formula & symmetry & functional & result & experiment \\
\hline
CoPtCrO6 & C2/c & r2SCAN+U & D(E$_F$) 0.21 per eV per atom & - \\
BaCu$_2$GeS$_4$ & P3$_1$21, #152 & DFT (r2SCAN) & calculated electronic band gap 1.46 eV & band gap 2.47 eV (powder) \\
lanthanum rhodium germanide (La$_2$Rh$_3$Ge) & R$\bar{3}$m, #166 & DFT (r2SCAN) & D(E$_F$) 0.47 per eV per atom & - \\
Ba3SeS2 & Immm & r2SCAN+rVV10 & bulk modulus K 44 GPa & - \\
A15 V$_3$As & - & DFT (r2SCAN) & V-site V$_{zz}$ -0.83 ×10²¹ V/m²; η of the EFG at V 0.00; unsigned quadrupole coupling constant (QCC) of V 1.05 MHz; highest nuclear quadrupole resonance frequency of vanadium 0.225 MHz; As-site V$_{zz}$ 0.00 ×10²¹ V/m² & - \\
lanthanum iridium arsenide (LaIrAs$_2$) & Cmcm, #63 & DFT (r2SCAN) & stiffness coefficient c$_{44}$ 36.9 GPa; stiffness coefficient c$_{55}$ 41.6 GPa; stiffness coefficient c$_{66}$ 52.0 GPa & - \\
La4Ti3O12 & P-1 & DFT (r2SCAN) & stiffness coefficient c$_{11}$ 238 GPa; stiffness coefficient c$_{12}$ 89.0 GPa; stiffness coefficient c$_{13}$ 98.6 GPa; stiffness coefficient c$_{22}$ 166 GPa; stiffness coefficient c$_{23}$ 83.9 GPa; stiffness coefficient c$_{33}$ 248 GPa & - \\
CaCu2Si & P21/c & r2SCAN, Reuss's bound at 300 K & B$_R$ (300 K, r2SCAN) 80.7 GPa & - \\